crystal & space group & case & functional & calculated band-gap energy [eV] & experiment \\
\hline
rhombohedral cadmium germanium nitride & R$\bar{3}$m, rhombohedral & same cell size and shape as ZnGeN$_{2}$ & HSE06@PBE & 2.45 & - \\
trigonal YAl$_{5}$N$_{6}$ & P3m1, trigonal & - & HSE06 hybrid DFT & 3.69 & - \\
tetragonal Na$_{2}$PtH$_{4}$ & I4/mmm, tetragonal & - & HSE06 hybrid DFT & 3.22 & - \\
tetragonal zinc gallium selenide & P$\bar{4}$2c, tetragonal & - & r2SCAN meta-GGA & 1.81 & ZnGa2Se4 (phase not stated): band gap 2.2 eV (298 K, approximate) \\
orthorhombic PaO(IO$_{4}$) & P2$_{1}$2$_{1}$2$_{1}$, orthorhombic & - & HSE06 hybrid DFT & 4.27 & - \\
cubic Hf$_{3}$Ge & Pm$\bar{3}$n, cubic & - & TPSS & 0.00 & Hf3Ge (P42/n): band gap 0 eV (metallic, no gap) \\
cubic perovskite cesium calcium hydride & - & - & r2SCAN meta-GGA & 3.64 & - \\
zinc-blende cadmium telluride & F$\bar{4}$3m, cubic & (001)-plane biaxial strain: -1.2% & r2SCAN meta-GGA & 1.17 & unstrained CdTe (zinc blende, F-43m): band gap 1.5 eV \\